Calculated properties

DFT (PBE) predicts that orthorhombic strontium plumbate (Pnma) has a formation energy of -1.7 eV/atom. In experiments on it, the formation enthalpy is -949.4 kJ/mol (powder, 298.15 K, isoperibol solution calorimetry in 6M HCl).

r²SCAN+rVV10 gives rhombohedral Ba<sub>3</sub>LaSb<sub>3</sub> (R3c) a formation energy of -1.4 eV/atom.

r²SCAN+rVV10 predicts that trigonal MnTi<sub>2</sub>Te<sub>6</sub> (P-3m1) has a formation energy of -0.7 eV/atom.

r2SCAN meta-GGA predicts that triclinic Na<sub>2</sub>Sr<sub>2</sub>Ti<sub>4</sub>VSi<sub>2</sub>O<sub>16</sub>(PO<sub>4</sub>) (P1) has a formation energy of -3.1 eV/atom.

HSE06 hybrid DFT predicts that monoclinic Y(SeO<sub>3</sub>)F (P2<sub>1</sub>/m) has a formation energy of -2.5 eV/atom.

HSE06+D3 gives triclinic HfS<sub>2</sub>Cl<sub>2</sub> (P-1) a formation energy of -1.6 eV/atom.

r2SCAN meta-GGA gives Ti2BN (Cmcm) a formation energy of -1.5 eV/atom.

DFT (PBEsol) predicts that KZnAs (P63/mmc) has a formation energy of -0.4 eV/atom.

DFT (PBE) gives hexagonal Ni<sub>6</sub>PSn<sub>2</sub> (P-62m) a formation energy of -0.3 eV/atom.

DFT (PBE) gives RhH (Fm-3m) (no spin) a formation energy of 0.1 eV/atom.

DFT (PBEsol) predicts that NaBaPt2P2 (P-6m2) has a formation energy of -0.8 eV/atom.

r2SCAN meta-GGA gives hexagonal ScAuBe (P6<sub>3</sub>/mmc) (spin-unpolarized) a formation energy of -0.6 eV/atom.

r2SCAN meta-GGA gives tetragonal ordered Cd<sub>0.5</sub>Zn<sub>0.5</sub>S (I-42d) a formation energy of -0.9 eV/atom.

r2SCAN meta-GGA gives Zn2PO4 (P-1) a formation energy of -1.9 eV/atom.

BLYP gives trigonal ZrAlN<sub>2</sub> (P-3m1) (remark: doubtful: it includes the strain energy of another functional's geometry) a formation energy of -1.1 eV/atom.

r²SCAN+rVV10 gives tetragonal Mg<sub>4</sub>Rh<sub>2</sub>ZnSn (P-4m2) a formation energy of -0.3 eV/atom.

LAK gives MgAl2O4 spinel (Fd-3m) (remark: doubtful: it includes the strain energy of another functional's geometry) a formation energy of -3.3 eV/atom. In the lab, it shows a formation enthalpy of -2300.3 kJ/mol (spinel, 298 K, internally consistent dataset, optimised value).

r²SCAN+rVV10 predicts that epsilon-NiIn (P6/mmm) has a formation energy of -0.2 eV/atom. As measured, NiIn (P6/mmm) has a formation enthalpy of -47.35 kJ/mol (298.15 K, experimental value quoted from Schmid).

DFT (PBE) gives CdSe (Fm-3m) a formation energy of -0.5 eV/atom. In the lab, CdSe (wurtzite, P63mc) shows a formation enthalpy of -34.6 kcal/mol, or -0.75 eV/atom (298 K).

HSE06 hybrid DFT predicts that triclinic AgPbF<sub>7</sub> (P-1) has a formation energy of -1.4 eV/atom.

r2SCAN meta-GGA predicts that cubic MgRu<sub>4</sub>Sn<sub>3</sub> (Im-3m) has a formation energy of -0.2 eV/atom.

r2SCAN meta-GGA predicts that monoclinic Hf<sub>2</sub>IrGe (P2<sub>1</sub>/m) has a formation energy of -0.9 eV/atom.

r2SCAN meta-GGA predicts that K2Ti2O5 (C2/m) has a formation energy of -2.9 eV/atom.

r2SCAN meta-GGA predicts that tetragonal Zr<sub>4</sub>PtCd (P4/mmm) has a formation energy of -0.4 eV/atom.